Simulation summary

In experiments on Ni3Al (Pm-3m), the shear modulus is 77.3 GPa (L1_2), the Young's modulus is 203.1 GPa (cubic L12, ceramic, 300 K), the Poisson's ratio is 0.308 (γ', polycrystalline average), the C11 is 223 GPa (L1_2, single crystal, 298 K) and the C12 is 148 GPa (quoted from Yoo). We ran r2SCAN on γ′-Ni₃Al in Pm3̄m and found that its orientation-averaged shear modulus G is 101 GPa, its isotropic Young's modulus is 260 GPa, its Poisson's ratio of a randomly oriented polycrystal is 0.286, its C11 is 273 GPa, its C12 is 167 GPa and its C13 is 167 GPa.

Measurements on Ta2AlC (P63/mmc) find a shear modulus of 121 GPa (polycrystal, experiment), a Young's modulus of 292 GPa (211 MAX phase) and a Poisson's ratio of 0.2 (211 MAX phase). We ran HSE06 on 211 MAX phase Ta₂AlC and found that its orientation-averaged shear modulus G is 129 GPa, its isotropic Young's modulus is 320 GPa, its Poisson's ratio of a randomly oriented polycrystal is 0.241, its C11 is 351 GPa, its C12 is 134 GPa and its C13 is 132 GPa.

We ran rVV10 on ReB₄ in P6₃/mmc and found that its orientation-averaged shear modulus G is 217 GPa, its isotropic Young's modulus is 526 GPa, its Poisson's ratio of a randomly oriented polycrystal is 0.211, its C11 is 563 GPa, its C12 is 117 GPa and its C13 is 116 GPa.

Experiment gives Li2O (Fm-3m) a Young's modulus of 140 GPa (ceramic), a C11 of 216 GPa and a C12 of 21.5 GPa (300 K, inelastic neutron scattering). When antifluorite Li₂O is calculated with HSEsol, the orientation-averaged shear modulus G is 77.9 GPa, the isotropic Young's modulus is 182 GPa, the Poisson's ratio of a randomly oriented polycrystal is 0.168, the C11 is 226 GPa, the C12 is 24.1 GPa and the C13 is 24.1 GPa.